Simulation summary

r²SCAN gives ZrPtZn11 (C2/m) a volume per atom of 14.8 Å³ per atom. r²SCAN gives Mo3Pd2N (P4132) a volume per atom of 13.2 Å³ per atom. Measurements on it find a volume of 13.20 Å³/atom (diffraction). r²SCAN gives K5Sr2O2 (No. 121) a volume per atom of 51.4 Å³ per atom. r2SCAN+rVV10 gives TlBaSBr (No. 160) a volume per atom of 35.0 Å³ per atom. r²SCAN gives Ag4WO5 (I4/m) (-1% biaxial strain in the (001) plane) a volume per atom of 13.6 Å³ per atom. PBEsol predicts that RbIF6 (No. 166) has a volume per atom of 19.0 Å³ per atom. r²SCAN gives Mg2NbN3 (No. 14) a volume per atom of 10.5 Å³ per atom. HSEsol gives Nb2WMo (P4mm) a volume per atom of 16.2 Å³ per atom. SevenNet-0 (machine-learned potential) gives CdZn7S5Se3 (No. 156) a volume per atom of 22.2 Å³ per atom. r²SCAN predicts that Nb3MoCo2 (No. 42) has a volume per atom of 15.0 Å³ per atom. r2SCAN+rVV10 predicts that KZnInCl4 (No. 11) has a volume per atom of 27.4 Å³ per atom. r²SCAN predicts that InAlSb2 (No. 115) has a volume per atom of 32.2 Å³ per atom. r²SCAN gives FePt2Zn (No. 123) (-1.2% biaxial strain in the (001) plane) a volume per atom of 14.0 Å³ per atom. r²SCAN predicts that Sc2Al3 (No. 43) has a volume per atom of 19.2 Å³ per atom. optB88-vdW predicts that SrO3 (No. 41) has a volume per atom of 14.6 Å³ per atom. SevenNet-0 (machine-learned potential) gives UNi4In (No. 216) a volume per atom of 14.3 Å³ per atom. r2SCAN+U gives NiCoScF7 (No. 18) a volume per atom of 12.2 Å³ per atom. r²SCAN gives Zr4NiAg (No. 124) a volume per atom of 19.9 Å³ per atom. HSE06 gives VInAsF6 (P3) a volume per atom of 21.7 Å³ per atom. PET-MAD-S 1.6 (machine-learned potential) predicts that LiAgLu2Te4 (No. 10) has a volume per atom of 27.7 Å³ per atom. PBEsol predicts that Cs2Ba2AsSb (No. 99) has a volume per atom of 46.8 Å³ per atom. r2SCAN+SOC gives RhAlCu4 (No. 123) a volume per atom of 12.2 Å³ per atom. SevenNet-0 (machine-learned potential) gives HfNi5 (No. 65) a volume per atom of 12.1 Å³ per atom. r2SCAN-L predicts that CaAgGa2Ge (No. 107) has a volume per atom of 20.4 Å³ per atom. r²SCAN predicts that Ag3InAl2Se6 (No. 82) (at 2 GPa) has a volume per atom of 24.9 Å³ per atom. r²SCAN predicts that Ca2Ni4GaSn3 (P-4m2) has a volume per atom of 18.9 Å³ per atom. r²SCAN gives CaRu2GeSi (No. 107) a volume per atom of 17.4 Å³ per atom. LAK gives CsK2Au3Bi2 (No. 166) a volume per atom of 35.8 Å³ per atom. r²SCAN predicts that SrRu2Ge2 (No. 139) has a volume per atom of 19.3 Å³ per atom. r2SCAN+rVV10 gives C19H14Cl2O2 (No. 2) a volume per atom of 10.3 Å³ per atom. r²SCAN gives MnPd7Sb2 (No. 139) a volume per atom of 17.5 Å³ per atom. PBEsol gives CuIrS2 (No. 166) a volume per atom of 18.1 Å³ per atom.